compound  symmetry  method  isotropic shear modulus [GPa]  isotropic Young's modulus [GPa]  isotropic Poisson's ratio  elastic constant C11 [GPa]  elastic constant C12 [GPa]  elastic constant C13 [GPa]  measured
hexagonal Re2C  P6_3/mmc  rVV10  253  622  0.227  690  207  188  -
rock-salt PbS  -  RPBE  28.2  70.5  0.251  109  16.6  16.6  shear modulus = 31.9 GPa (295 K, Voigt-Reuss-Hill average of measured elastic constants), Young's modulus = 68.95 GPa (polycrystal, resonant ultrasound spectroscopy), Poisson's ratio = 0.27 (295 K, Voigt-Reuss-Hill average of measured elastic constants), C11 = 124 GPa, C12 = 29.8 GPa (300 K)
dimorphite (As4S3)  Pnma  DFT (PBEsol)  4.61  11.5  0.248  14.7  5.2  5.1  -
NaCl-type KI  -  r2SCAN+D4  6.91  17.6  0.275  32.6  3.2  3.2  shear modulus = 6.21 GPa, Young's modulus = 15 GPa (polycrystal, 298 K), Poisson's ratio = 0.29 (isotropic average of measured elastic constants), C11 = 27.5 GPa (NaCl type, single crystal, 298 K), C12 = 4.3 GPa (adiabatic)